Experimentally, CuScO2 (R-3m) has an exciton binding of 0.38 eV (the top of a reported range from 0.3 eV). At the the Bethe-Salpeter equation (on r2SCAN's bands) level, delafossite copper scandium oxide [#166] shows a BSE binding energy of the lowest singlet exciton of 0.297 eV, an energy of the first bright exciton relative to the lowest singlet exciton of 0.000 meV, an offset above S1 of the lowest singlet exciton that is not optically dark of 0.000 meV, a total oscillator strength of the first bright excitonic transition of 4.21 per nm³ and a f_osc (first bright exciton, optimal polarization) of 6.3 per nm³. According to the Bethe-Salpeter equation (on r2SCAN's bands), monoclinic Cu₂ZrCl₆ [#5] has a BSE binding energy of the lowest singlet exciton of 0.532 eV and a ΔEST of 41.4 meV. According to the Bethe-Salpeter equation (on r2SCAN's bands), hexagonal trilithium vanadate [#186] (gap: G0W0) has a BSE binding energy of the lowest singlet exciton of 2.865 eV, an energy of the first bright exciton relative to the lowest singlet exciton of 308 meV, a total oscillator strength of the first bright excitonic transition of 0.58 per nm³, a f_osc (first bright exciton, optimal polarization) of 0.9 per nm³ and a ΔEST of 381.8 meV. According to the Bethe-Salpeter equation (on r2SCAN's bands), tetragonal barium metatitanate has a BSE binding energy of the lowest singlet exciton of 0.302 eV, an energy of the first bright exciton relative to the lowest singlet exciton of 0.000 meV, a total oscillator strength of the first bright excitonic transition of 1.71 per nm³ and a ΔEST of 20.8 meV. At the the Bethe-Salpeter equation (on r2SCAN's bands) level, triclinic CsP₃O₈ [#1] shows a BSE binding energy of the lowest singlet exciton of 1.746 eV, an energy of the first bright exciton relative to the lowest singlet exciton of 532 meV, a total oscillator strength of the first bright excitonic transition of 0.53 per nm³, a f_osc (first bright exciton, optimal polarization) of 1.6 per nm³ and a ΔEST of 280.7 meV. At the the Bethe-Salpeter equation (on r2SCAN's bands) level, Cs3H(SH)2 [C2/m] shows a BSE binding energy of the lowest singlet exciton of 0.899 eV, an energy of the first bright exciton relative to the lowest singlet exciton of 0.000 meV, an offset above S1 of the lowest singlet exciton that is not optically dark of 0.000 meV, a total oscillator strength of the first bright excitonic transition of 3.10 per nm³, a f_osc (first bright exciton, optimal polarization) of 9.3 per nm³ and a ΔEST of 494.4 meV. At the the Bethe-Salpeter equation (on r2SCAN's bands) level, monoclinic Cs₄(N₃)(OCN)₃ [#6] shows a BSE binding energy of the lowest singlet exciton of 3.026 eV, an energy of the first bright exciton relative to the lowest singlet of 2388 meV, a total oscillator strength of the first bright excitonic transition of 0.18 per nm³, a f_osc (first bright exciton, optimal polarization) of 0.5 per nm³ and a ΔEST of 957.5 meV. According to the Bethe-Salpeter equation (on r2SCAN's bands), alpha-anhydrous magnesium sulfate (gap: G0W0) has a BSE binding energy of the lowest singlet exciton of 1.149 eV, an energy of the first bright exciton relative to the lowest singlet exciton of 1116 meV, an offset above S1 of the lowest singlet exciton that is not optically dark of 654 meV and a ΔEST of 473.2 meV. According to the Bethe-Salpeter equation (on r2SCAN's bands), tetragonal Cs₂HgP₄O₁₂ [#82] (gap: G0W0) has a BSE binding energy of the lowest singlet exciton of 1.197 eV, an offset above S1 of the lowest singlet exciton that is not optically dark of 0.000 meV and a ΔEST of 758.5 meV. According to the Bethe-Salpeter equation (on r2SCAN's bands), monoclinic antimony(III) oxide fluoride [#11] has a BSE binding energy of the lowest singlet exciton of 0.605 eV and a ΔEST of 586.2 meV. At the the Bethe-Salpeter equation (on r2SCAN's bands) level, rhombohedral K₂CdGe₂F₁₂ [#160] (gap: G0W0) shows a BSE binding energy of the lowest singlet exciton of 1.543 eV, an energy of the first bright exciton relative to the lowest singlet exciton of 573 meV, an offset above S1 of the lowest singlet exciton that is not optically dark of 528 meV and a ΔEST of 157.3 meV. According to the Bethe-Salpeter equation (on r2SCAN's bands), monoclinic Na₄SnGe₂S₆ [#5] (gap: G0W0) has a BSE binding energy of the lowest singlet exciton of 0.203 eV and an offset above S1 of the lowest singlet exciton that is not optically dark of 0.000 meV. According to the Bethe-Salpeter equation (on r2SCAN's bands), CdI2-type zinc dihydroxide has a BSE binding energy of the lowest singlet exciton of 0.517 eV and a ΔEST of 61.1 meV. At the the Bethe-Salpeter equation (on r2SCAN's bands) level, Na3HTe [P63/mmc] shows a BSE binding energy of the lowest singlet exciton of 0.332 eV, an energy of the first bright exciton relative to the lowest singlet exciton of 25 meV, a total oscillator strength of the first bright excitonic transition of 5.02 per nm³ and a ΔEST of 231.8 meV. According to the Bethe-Salpeter equation (on r2SCAN's bands), rhombohedral HgCrF₈ [#148] has a BSE binding energy of the lowest singlet exciton of 0.530 eV, an energy of the first bright exciton relative to the lowest singlet exciton of 0.000 meV, a total oscillator strength of the first bright excitonic transition of 0.97 per nm³ and a ΔEST of 109.5 meV. According to the Bethe-Salpeter equation (on r2SCAN's bands), CsIO3 [I-43m] has a BSE binding energy of the lowest singlet exciton of 0.556 eV, an energy of the first bright exciton relative to the lowest singlet exciton of 0.000 meV, an offset above S1 of the lowest singlet exciton that is not optically dark of 0.000 meV, a total oscillator strength of the first bright excitonic transition of 2.30 per nm³, a f_osc (first bright exciton, optimal polarization) of 2.3 per nm³ and a ΔEST of 533.9 meV.